[r²SCAN] BaSc2As2O (No. 123): interband ε2 (0.5 eV) = 1.8, interband ε2 (0.75 eV) = 2.9, interband ε2 (1 eV) = 3.7, interband ε2 (1.25 eV) = 4.0, interband ε2 (1.5 eV) = 5.2, interband ε2 (2 eV) = 5.2
[PET-OMat-S (machine-learned potential)] Fe2CrCSn (No. 123), -1.5% strain applied along the [001] axis: lowest optical phonon at the zone centre (negative if imaginary) = 119.0 cm⁻¹
[r2SCAN+rVV10] C8H4N4O2Pb (No. 20): distance to the next valence band = 0.00 eV
[r²SCAN] BaSi2 (No. 212), indium substitutional on silicon (InSi), 1 in every 16 substituted (remark: doubtful): substitution energy = 0.12 eV
[Boltzmann equation in PET-MAD, on a structure that the potential relaxed and DFT didn't] PtTi2O6 (No. 136), temperature: 300: mean width of the phonons, as a share of their frequency, at 300 K by the Boltzmann equation in a learned potential = 9.38 %
[r²SCAN] SrAgIn2 (No. 63): permittivity at 633 nm (ε1) = -2.8, permittivity at 633 nm (ε2) = 21
[r2SCAN+rVV10] Cr2SiSe5 (P21/m): density = 4.88 g/cm³, cohesive energy = 3.92 eV/atom
[r2SCAN+rVV10] C14H12BBrF4O2 (P-1): nearest neighbours (C–H) = 1.08 Å, nearest neighbours (C–O) = 1.22 Å, nearest neighbours (C–C) = 1.38 Å, nearest neighbours (B–F) = 1.40 Å, nearest neighbours (C–Br) = 1.93 Å
[r2SCAN+U] Sr2CoFeO6 (No. 65): field gradient Vzz (Sr) = -1.34 ×10²¹ V/m², field gradient's asymmetry (Sr) = 0.36, quadrupole coupling size (Sr) = 9.88 MHz, highest NQR line (Sr) = 1.63 MHz, field gradient Vzz (Co) = 12.3 ×10²¹ V/m², field gradient's asymmetry (Co) = 0.09
[r²SCAN] LaPd2Zn (Pnma): mean Bader charge (La) = 1.50 e, mean Bader charge (Pd) = -0.81 e, mean Bader charge (Zn) = 0.12 e
[r²SCAN] CaPb4S5 (No. 71): calculated band gap = 1.13 eV
[r2SCAN+SOC] Cd4Te2SeS (I-42m), holes (remark: The undoped crystal's own electrons and holes change the coefficient by 10 μV/K or more up to 10¹⁸ per cm³ at 900 K, and the second set's often at heavier doping and lower temperature too. Those values hang on the gap, and on giving electrons and holes the same relaxation time. r2SCAN usually makes a gap too narrow. HSE06 gives these bands a gap of 1.16 eV): highest power factor over relaxation time (300 K) = 6.0 ×10¹⁰ W/(m K² s), highest power factor over relaxation time (600 K) = 23 ×10¹⁰ W/(m K² s), highest power factor over relaxation time (900 K) = 43 ×10¹⁰ W/(m K² s)
[r2SCAN+rVV10 shifted to the HSE06 gap] cubic CsCdCl3: refractive index at long wavelengths = 1.79, electronic permittivity = 3.22, refractive index at 589 nm = 1.83, Abbe number = 32, onset of direct absorption at 1 per μm = 3.85 eV, calculated onset above band gap = 0.67 eV [observed: CsCdCl3 (P63/mmc): refractive index 1.75 (at 589 nm, along c, grain immersion in white light)]
[r2SCAN+rVV10] ZrPoS (No. 156): interband ε2 (3 eV) = 7.4, interband ε2 (5 eV) = 8.9
[PET-MAD-S 1.6+D3(BJ) (machine-learned potential)] InBiSb2S3Te3 (No. 6): volume = 28.6 Å³/atom
[r²SCAN] La3Ir2 (No. 148): resistivity times mean free path along worst axis = 30.0 ×10⁻¹⁶ Ω m²
[r2SCAN+rVV10 and r2SCAN] Ho2Se3 (No. 70): strongest infrared line = 139 cm-1, strongest infrared line's intensity = 192 km/mol, total infrared intensity = 1363 km/mol, highest polar longitudinal frequency = 223 cm-1
[r²SCAN] Mg5SeS4 (No. 12), (31-2) facet: surface ionization energy = 5.74 eV
[PBEsol on HSE06 bands+SOC] GeSiO4 (No. 65), ε_biax = +0.8% in the (010) plane: electron mobility at 300 K (mean over directions) = 378.6 cm²/(V s), electron mobility at 300 K (in the strained plane, on average) = 402.9 cm²/(V s), electron mobility at 300 K (normal to the strained plane) = 330.0 cm²/(V s)
[r²SCAN] ZrNbMn2 (No. 139): magnetic moment = 0.00 μB/atom
[r²SCAN] Ca2ScZn3 (No. 65): elastic constant (C44) = 38.5 GPa, elastic constant (C55) = 40.2 GPa, elastic constant (C66) = 15.1 GPa
[r²SCAN] SmMoO4F (No. 14): rms displacement at 298 K (Sm, a) = 0.079 Å, rms displacement at 298 K (Sm, b) = 0.083 Å, rms displacement at 298 K (Sm, c) = 0.070 Å, rms displacement at 298 K (Mo, a) = 0.082 Å, rms displacement at 298 K (Mo, b) = 0.075 Å, rms displacement at 298 K (Mo, c) = 0.080 Å
[r2SCAN+rVV10] HgVO3 (No. 2): bulk over shear modulus = 2.34, longitudinal sound speed = 3.41 km/s, transverse sound speed = 1.78 km/s, mean sound speed = 1.99 km/s, Debye temperature = 245 K, minimum lattice thermal conductivity = 0.67 W/(m K)
[r²SCAN] Tb3CuSiS7 (No. 173): rms displacement along one axis at 0 K (Tb) = 0.035 Å, rms displacement along one axis at 0 K (Cu) = 0.048 Å, rms displacement along one axis at 0 K (Si) = 0.046 Å, rms displacement along one axis at 0 K (S) = 0.050 Å